Computed values

Q: What does DFT (r2SCAN) give for intermetallic Y2AgAu3Al4 (P-4m2)?
A: The root-mean-square Fermi velocity is 0.72 ×10⁶ m/s, the logarithmic average phonon frequency ω_log is 13 meV, the α²F(ω)/ω-weighted RMS phonon energy is 19 meV, the product λ⟨ω²⟩ of electron-phonon coupling strength and mean-square phonon energy is 140 meV², the λ-weighted median phonon energy is 12 meV and the highest phonon energy ħω_max is 43 meV.

Q: What does PBEsol with spin–orbit coupling give for WRh3 (P63/mmc)?
A: The root-mean-square Fermi velocity is 0.36 ×10⁶ m/s, the logarithmic average phonon frequency ω_log is 22 meV, the α²F(ω)/ω-weighted RMS phonon energy is 23 meV, the product λ⟨ω²⟩ of electron-phonon coupling strength and mean-square phonon energy is 200 meV², the λ-weighted median phonon energy is 23 meV and the highest phonon energy ħω_max is 33 meV.

Task: estimate the PBEsol with spin–orbit coupling result for intermetallic SrZnBi2 (I4/mmm).
Answer: root-mean-square Fermi velocity 0.35 ×10⁶ m/s, logarithmic average phonon frequency ω_log 6.3 meV, α²F(ω)/ω-weighted RMS phonon energy 8.5 meV, product λ⟨ω²⟩ of electron-phonon coupling strength and mean-square phonon energy 29 meV², λ-weighted median phonon energy 6.9 meV and highest phonon energy ħω_max 19 meV

Q: What does DFT (r2SCAN) give for the molybdenum nickel boride Mo3NiB3 (Cmcm)?
A: The root-mean-square Fermi velocity is 0.41 ×10⁶ m/s, the logarithmic average phonon frequency ω_log is 32 meV, the α²F(ω)/ω-weighted RMS phonon energy is 41 meV, the product λ⟨ω²⟩ of electron-phonon coupling strength and mean-square phonon energy is 580 meV², the λ-weighted median phonon energy is 27 meV and the highest phonon energy ħω_max is 84 meV.

Q: What does PBEsol with spin–orbit coupling give for the lithium iridium silicide Li2IrSi3 (P6_3/mmc)?
A: The root-mean-square Fermi velocity is 0.55 ×10⁶ m/s, the DOS at E_F summed over both spin channels is 0.28 per eV per atom, the electron-phonon interaction constant λ_el-ph is 0.50, the λ_tr is 0.51, the energy below which phonons contribute 50% of the transport coupling constant λ_tr is 25 meV and the phonon energy at which the cumulative resistivity at 77 K reaches 50% of its total is 19 meV.
As measured, it has an electron–phonon coupling constant of 0.52 (polycrystal, by McMillan's formula, McMillan formula from Tc = 3.7 K and calorimetric Debye temperature).

Task: estimate the DFT (r2SCAN) result for the lanthanum rhodium germanide LaRhGe3 (I4mm).
Answer: root-mean-square Fermi velocity 0.62 ×10⁶ m/s, logarithmic average phonon frequency ω_log 15 meV, α²F(ω)/ω-weighted RMS phonon energy 17 meV, product λ⟨ω²⟩ of electron-phonon coupling strength and mean-square phonon energy 110 meV², λ-weighted median phonon energy 14 meV and highest phonon energy ħω_max 33 meV

Task: estimate the DFT (r2SCAN) result for Ti4C3N (Pm-3m).
Answer: root-mean-square Fermi velocity 0.64 ×10⁶ m/s, logarithmic average phonon frequency ω_log 46 meV, α²F(ω)/ω-weighted RMS phonon energy 55 meV, product λ⟨ω²⟩ of electron-phonon coupling strength and mean-square phonon energy 1100 meV², λ-weighted median phonon energy 46 meV and highest phonon energy ħω_max 94 meV